[PBEsol + SOC] TaW3 [P2/m, #10]: electron phonon coupling lambda = 0.16, three lowest branches share of lambda = 30 %, superconducting temperature = 0.00 K, superconducting temperature anisotropic = 0.00 K, Sommerfeld coefficient with phonon enhancement = 3.9 mJ/(K² mol of formula units), states of both spins at Fermi level = 0.36 per eV per atom
[r2SCAN] Ni2CuAl [P4/mmm, #123]: electron phonon coupling lambda = 0.11, three lowest branches share of lambda = 46 %, superconducting temperature = 0.00 K, superconducting temperature anisotropic = 0.00 K, Sommerfeld coefficient with phonon enhancement = 2.2 mJ/(K² mol of formula units), states of both spins at Fermi level = 0.21 per eV per atom
[r2SCAN] SmNi4Si [Cmmm, #65]: electron phonon coupling lambda = 0.29, three lowest branches share of lambda = 20 %, superconducting temperature without 4f moments = 0.00 K, superconducting temperature anisotropic without 4f moments = 0.00 K, Sommerfeld coefficient with phonon enhancement = 11 mJ/(K² mol of formula units), states of both spins at Fermi level = 0.62 per eV per atom
[PBEsol] inverse Heusler Fe2CoGe: electron phonon coupling lambda (carriers by spin, minority) = 0.11, transport electron phonon coupling (carriers by spin, minority) = 0.11
[r2SCAN] tetradymite-type Hf2PTe2: electron phonon coupling lambda = 0.38, three lowest branches share of lambda = 38 %, superconducting temperature = 0.16 K, superconducting temperature anisotropic = 0.17 K, superconducting temperature by McMillan's formula = 0.18 K, superconducting temperature by Allen and Dynes formula = 0.18 K
[PBEsol] FePt2 [I4/mmm]: electron phonon coupling lambda (carriers by spin, minority) = 0.44, transport electron phonon coupling (carriers by spin, minority) = 0.46
[r2SCAN] A15 Nb3Ir: electron phonon coupling lambda = 0.48, three lowest branches share of lambda = 9 %, superconducting temperature = 1.2 K, superconducting temperature anisotropic = 1.3 K, superconducting temperature by McMillan's formula = 1.3 K, superconducting temperature by Allen and Dynes formula = 1.3 K [expt.: superconducting temperature = 1.9 K (A15)]
[PBEsol + SOC] IrB [Cmcm, #63]: electron phonon coupling lambda = 0.15, three lowest branches share of lambda = 63 %, superconducting temperature = 0.00 K, superconducting temperature anisotropic = 0.00 K, Sommerfeld coefficient with phonon enhancement = 0.61 mJ/(K² mol of formula units), states of both spins at Fermi level = 0.11 per eV per atom
[PBEsol + SOC] Sr2Ir [Fm-3m, #225]: electron phonon coupling lambda = 0.39, three lowest branches share of lambda = 65 %, superconducting temperature = 0.13 K, superconducting temperature anisotropic = 0.14 K, superconducting temperature by McMillan's formula = 0.15 K, superconducting temperature by Allen and Dynes formula = 0.15 K
[r2SCAN] Sc2InS [R3m, #160]: electron phonon coupling lambda = 0.31, three lowest branches share of lambda = 50 %, superconducting temperature = 0.00 K, superconducting temperature anisotropic = 0.16 K, Sommerfeld coefficient with phonon enhancement = 5.6 mJ/(K² mol of formula units), states of both spins at Fermi level = 0.46 per eV per atom
[r2SCAN] BaSrAl2Ge2 [P-3m1, #164]: electron phonon coupling lambda = 1.33, three lowest branches share of lambda = 69 %, superconducting temperature = 8.0 K, superconducting temperature anisotropic = 8.2 K, superconducting temperature by McMillan's formula = 7.9 K, superconducting temperature by Allen and Dynes formula = 8.7 K
[r2SCAN] Ca4Ir7Sb6 [Im-3m]: electron phonon coupling lambda = 0.39, three lowest branches share of lambda = 8 %, superconducting temperature = 0.21 K, superconducting temperature anisotropic = 0.29 K, superconducting temperature by McMillan's formula = 0.24 K, superconducting temperature by Allen and Dynes formula = 0.24 K
[PBEsol + SOC] YIrSi3 [I4mm, #107]: electron phonon coupling lambda = 0.38, three lowest branches share of lambda = 28 %, superconducting temperature = 0.21 K, superconducting temperature anisotropic = 0.23 K, superconducting temperature by McMillan's formula = 0.25 K, superconducting temperature by Allen and Dynes formula = 0.26 K
[r2SCAN] CaAu2Si2 [I4/mmm]: electron phonon coupling lambda = 0.38, three lowest branches share of lambda = 32 %, superconducting temperature = 0.13 K, superconducting temperature anisotropic = 0.20 K, superconducting temperature by McMillan's formula = 0.17 K, superconducting temperature by Allen and Dynes formula = 0.17 K
[r2SCAN] Nb3Al3C [Fd-3m, #227]: electron phonon coupling lambda = 0.53, three lowest branches share of lambda = 5 %, superconducting temperature = 2.3 K, superconducting temperature anisotropic = 2.7 K, superconducting temperature by McMillan's formula = 2.5 K, superconducting temperature by Allen and Dynes formula = 2.6 K
[PBEsol + SOC] bcc Ta: electron phonon coupling lambda = 0.95, superconducting temperature = 7.8 K, superconducting temperature anisotropic = 7.9 K, superconducting temperature by McMillan's formula = 7.9 K, superconducting temperature by Allen and Dynes formula = 8.2 K, superconducting gap = 1.3 meV [expt.: electron–phonon coupling constant = 0.78 (inversion of superconducting tunnelling spectra), superconducting temperature = 4.38 K (zero field)]
[r2SCAN] LaNiGa3 [I4mm, #107]: electron phonon coupling lambda = 0.47, three lowest branches share of lambda = 35 %, superconducting temperature = 0.72 K, superconducting temperature anisotropic = 0.81 K, superconducting temperature by McMillan's formula = 0.82 K, superconducting temperature by Allen and Dynes formula = 0.84 K
[PBEsol] GdNi2B2C [I4/mmm, #139]: electron phonon coupling lambda (carriers by spin, minority) = 0.47, transport electron phonon coupling (carriers by spin, minority) = 0.56
[r2SCAN] Sc4S3 [Cmmm, #65]: electron phonon coupling lambda = 0.36, three lowest branches share of lambda = 22 %, superconducting temperature = 0.14 K, superconducting temperature anisotropic = 0.26 K, superconducting temperature by McMillan's formula = 0.16 K, superconducting temperature by Allen and Dynes formula = 0.16 K
[r2SCAN] Hf3AlN [Cmcm, #63]: electron phonon coupling lambda = 0.39, three lowest branches share of lambda = 17 %, superconducting temperature = 0.29 K, superconducting temperature anisotropic = 0.31 K, superconducting temperature by McMillan's formula = 0.33 K, superconducting temperature by Allen and Dynes formula = 0.33 K
[r2SCAN] RuRh2Ga3 [P4/mmm, #123]: electron phonon coupling lambda = 0.26, three lowest branches share of lambda = 46 %, superconducting temperature = 0.00 K, superconducting temperature anisotropic = 1.6 K, Sommerfeld coefficient with phonon enhancement = 4.6 mJ/(K² mol of formula units), states of both spins at Fermi level = 0.26 per eV per atom
[PBEsol + SOC] HfTa2C3 [Immm, #71]: electron phonon coupling lambda = 0.59, three lowest branches share of lambda = 31 %, superconducting temperature = 3.9 K, superconducting temperature anisotropic = 4.0 K, superconducting temperature by McMillan's formula = 4.8 K, superconducting temperature by Allen and Dynes formula = 4.9 K
[PBEsol] Co4Ni [I4/m, #87]: electron phonon coupling lambda (carriers by spin, minority) = 0.70, transport electron phonon coupling (carriers by spin, minority) = 0.78
[PBEsol] MnFeCo2 [P4/mmm, #123]: electron phonon coupling lambda (carriers by spin, minority) = 0.11, transport electron phonon coupling (carriers by spin, minority) = 0.12
[r2SCAN] Sr2Cu3AlGe4 [P-4m2, #115]: electron phonon coupling lambda = 0.35, three lowest branches share of lambda = 21 %, superconducting temperature = 0.00 K, superconducting temperature anisotropic = 0.00 K, Sommerfeld coefficient with phonon enhancement = 9.1 mJ/(K² mol of formula units), states of both spins at Fermi level = 0.29 per eV per atom
[PBEsol + SOC] CuGeAsTe [R3m]: electron phonon coupling lambda = 0.31, three lowest branches share of lambda = 44 %, superconducting temperature = 0.00 K, superconducting temperature anisotropic = 0.00 K, Sommerfeld coefficient with phonon enhancement = 3.5 mJ/(K² mol of formula units), states of both spins at Fermi level = 0.28 per eV per atom
[r2SCAN] La2Pd2Ag [P4/mbm, #127]: electron phonon coupling lambda = 0.61, three lowest branches share of lambda = 20 %, superconducting temperature = 1.4 K, superconducting temperature anisotropic = 1.9 K, superconducting temperature by McMillan's formula = 1.5 K, superconducting temperature by Allen and Dynes formula = 1.6 K